DFT results

Calculations on monoclinic La3Zn3SbAs2O3 (C2/m, monoclinic) with hybrid DFT (HSE06) yield a theoretical minimum direct band gap of 1.47 eV, a theoretical Eg^SOC of 1.26 eV, a calculated density of 6.33 g/cc and a signed distance to the hull of all other phases (positive above) of 50 meV/atom.
With hybrid DFT (HSE06), we obtain for orthorhombic CuInUS3 (Cmcm, orthorhombic) a theoretical minimum direct band gap of 1.92 eV.
With hybrid DFT (HSE06), we obtain for triclinic Li3Ga(BO3)2 (P-1, triclinic) a theoretical minimum direct band gap of 6.36 eV and a theoretical Eg^SOC of 6.20 eV.
Calculations on monoclinic TaO2F (Cc, monoclinic) with hybrid DFT (HSE06) yield a theoretical minimum direct band gap of 4.32 eV, a theoretical Eg^SOC of 4.20 eV and a theoretical minimum direct band gap with spin-orbit coupling of 4.20 eV. In the lab, TaO2F (Pm-3m) shows an optical gap of 4.1 eV (powder, diffuse reflectance). In the lab, TaO2F (perovskite-type with empty A site, Pm-3m) shows a band gap of 4.1 eV (powder, diffuse reflectance).